First-principles data

tetragonal Pt<sub>2</sub>Hf (I4/mmm) was studied in r²SCAN, where its lattice constant a equals 3.439 Å, its lattice constant c equals 8.709 Å, its density equals 18.34 g/cm³ and its mean distance to the nearest neighbour equals 2.789 Å. Within r²SCAN, tetragonal GaCdZr<sub>4</sub> (I422) is found to have a lattice constant a of 6.942 Å, a lattice constant c of 5.333 Å, a density of 7.068 g/cm³, a mean distance to the nearest neighbour of 2.849 Å, a shortest distance from Ga to its first shell of neighbours of 2.666 Å and a longest distance from Ga to its first shell of neighbours of 2.962 Å. Within r²SCAN, rhombohedral ordered Cs<sub>0.5</sub>Rb<sub>0.5</sub>H (R3m) is found to have a lattice constant a of 4.260 Å, a lattice constant c of 22.34 Å, a density of 3.127 g/cm³ and a mean distance to the nearest neighbour of 3.046 Å. Within r²SCAN, MnGaSi (I4/mmm) is found to have a lattice constant a of 2.941 Å and a lattice constant c of 18.32 Å. Within PBEsol, Ta replacing Mo (site 2 of 2) in triclinic MoNaO<sub>2</sub> (P-1) (substituted fraction x = 1/8) (remark: doubtful: the cells may differ in a second way, such as a distortion that only some of them made, so their differences needn't come from the stated change) is found to have a lattice constant a of 5.855 Å, a lattice constant b of 5.809 Å, a lattice constant c of 6.681 Å, a mean distance from the doped site to its 6 nearest neighbours of 2.121 Å and a change in volume per atom of 0.869 %. Within r²SCAN, monoclinic Nb<sub>4</sub>Ta<sub>2</sub>C<sub>3</sub> (Cm) is found to have a lattice constant a of 11.32 Å, a lattice constant b of 3.125 Å and a lattice constant c of 7.349 Å. Within r²SCAN, ReSi (P213) is found to have a lattice constant a of 4.768 Å. In the lab, it shows a = 4.774 Å (FeSi type). Within r²SCAN, In replacing Ge in tetragonal Zn<sub>2</sub>ScGe (P4/mmm) (substituted fraction x = 1/8) is found to have a lattice constant a of 3.972 Å, a lattice constant c of 4.199 Å, a mean distance from the doped site to its 12 nearest neighbours of 2.890 Å and a change in volume per atom of 1.500 %. orthorhombic strontium pyroniobate (Cmc2<sub>1</sub>) was studied in HSE06, where its lattice constant a equals 3.941 Å, its lattice constant b equals 27.03 Å, its lattice constant c equals 5.727 Å, its density equals 5.150 g/cm³ and its mean distance to the nearest neighbour equals 2.003 Å. In the lab, it shows a = 3.933, b = 26.726, c = 5.683 Å (diffraction, on the paper's own axes) and a density of 5.1 g/cm³ (X-ray density). monoclinic ZnBe<sub>2</sub>Se<sub>3</sub> (Cc) was studied in HSE06, where its lattice constant a equals 6.516 Å, its lattice constant b equals 11.33 Å, its lattice constant c equals 6.501 Å, its density equals 4.692 g/cm³, its mean distance to the nearest neighbour equals 2.262 Å and its β of the conventional cell equals 109.1 °. Within r²SCAN, Mn replacing Ti (8-fold site) in hexagonal Ti<sub>5</sub>Ge<sub>3</sub>O (P6<sub>3</sub>/mcm) (substituted fraction x = 1/20) is found to have a lattice constant a of 7.472 Å, a lattice constant c of 5.179 Å, a mean distance from the doped site to its 8 nearest neighbours of 2.549 Å and a change in volume per atom of -1.329 %. Li replacing Cu (site 2 of 3) in orthorhombic SnCu<sub>2</sub>Au (Amm2) (x_Li = 12.5%) was studied in r²SCAN, where its lattice constant a equals 4.356 Å, its lattice constant b equals 5.910 Å, its lattice constant c equals 9.976 Å, its mean distance from the doped site to its 12 nearest neighbours equals 2.799 Å and its change in volume per atom equals 0.073 %. HfTiRuPtSb2 (Cc) (under uniaxial strain of +1.6% in the [010] direction) was studied in r²SCAN, where its lattice constant a equals 8.788 Å, its lattice constant b equals 8.963 Å, its lattice constant c equals 7.577 Å, its density equals 10.44 g/cm³, its mean distance to the nearest neighbour equals 2.657 Å and its shortest distance from Ti to its first shell of neighbours equals 2.623 Å. RbTe (P-62m) was studied in r²SCAN, where its lattice constant a equals 9.995 Å and its lattice constant c equals 6.719 Å. Within PBE, C15 Ir<sub>2</sub>Nd is found to have a lattice constant a of 7.687 Å. As measured, it has a = 7.605 Å (diffraction). 2H-tungsten diselenide (P6<sub>3</sub>/mmc) was studied in r²SCAN+D3(BJ), where its lattice constant a equals 3.299 Å, its lattice constant c equals 13.07 Å, its density equals 9.211 g/cm³, its mean distance to the nearest neighbour equals 2.530 Å, its shortest distance from W to its first shell of neighbours equals 2.530 Å and its longest distance from W to its first shell of neighbours equals 2.530 Å. Measurements on WSe2 (P63/mmc) find a = 3.286 Å (2H) and a density of 9 g/cm³ (hexagonal). orthorhombic palladium diselenide (Pbca) was studied in revPBE (remark: it relaxed far from the starting structure), where its lattice constant a equals 5.791 Å, its lattice constant b equals 5.956 Å and its lattice constant c equals 13.981 Å. Experiment gives PdSe2 (Pbca) a = 5.741, b = 5.866, c = 7.691 Å (powder, on the paper's own axes). tetragonal Al<sub>5</sub>GaP<sub>6</sub> (P-4m2) (under an applied pressure of 1 GPa) was studied in r²SCAN, where its lattice constant a equals 3.855 Å, its lattice constant c equals 16.33 Å, its density equals 2.671 g/cm³, its mean distance to the nearest neighbour equals 2.359 Å, its shortest distance from Al to its first shell of neighbours equals 2.357 Å and its longest distance from Al to its first shell of neighbours equals 2.361 Å. Within HSE06, Se replacing S in B1 lead sulfide (x_Se = 3.7%) is found to have a lattice constant a of 5.976 Å, a mean distance from the doped site to its 6 nearest neighbours of 3.040 Å and a change in volume per atom of 0.380 %. paramontroseite VO2 (Pnma) (-2% uniaxial strain along [001]) was studied in r²SCAN, where its lattice constant a equals 9.389 Å, its lattice constant b equals 2.841 Å, its lattice constant c equals 4.711 Å, its density equals 4.384 g/cm³, its mean distance to the nearest neighbour equals 1.844 Å and its shortest distance from O to its first shell of neighbours equals 1.833 Å. In experiments on VO2 (Pnma), a = 9.446 Å (quoted from Muller and Joubert, on the paper's own axes). In experiments on unstrained VO2 (paramontroseite, orthorhombic, Pnma), the density is 4 g/cm³. trigonal Ti<sub>2</sub>HfTe<sub>6</sub> (P-31m) (biaxially strained by -3% in the (0001) plane) was studied in r²SCAN+D3(BJ), where its lattice constant a equals 6.469 Å, its lattice constant c equals 6.794 Å, its density equals 7.013 g/cm³, its mean distance to the nearest neighbour equals 2.770 Å, its shortest distance from Hf to its first shell of neighbours equals 2.827 Å and its longest distance from Hf to its first shell of neighbours equals 2.827 Å. Within r²SCAN, Sb replacing Si in trigonal Al<sub>5</sub>Si (P31m) (substituted fraction x = 1/12) (remark: doubtful: the k-mesh, or the interpolation on it, may be too coarse) is found to have a lattice constant a of 4.895 Å and a lattice constant c of 4.567 Å. NaIn4I5 (R-3m) was studied in HSE06, where its lattice constant a equals 4.872 Å, its lattice constant c equals 60.88 Å, its density equals 4.445 g/cm³, its mean distance to the nearest neighbour equals 3.447 Å, its shortest distance from Na to its first shell of neighbours equals 3.318 Å and its longest distance from Na to its first shell of neighbours equals 3.318 Å. Within PBEsol, monoclinic Gd<sub>2</sub>GeO<sub>5</sub> (P2<sub>1</sub>/c) is found to have a lattice constant a of 9.280 Å, a lattice constant b of 7.062 Å, a lattice constant c of 6.791 Å and a β of the conventional cell of 105.1 °. Experimentally, Gd2GeO5 (P21/c) has a = 9.326, b = 7.098, c = 6.844 Å (295 K, powder X-ray diffraction, on the paper's own axes).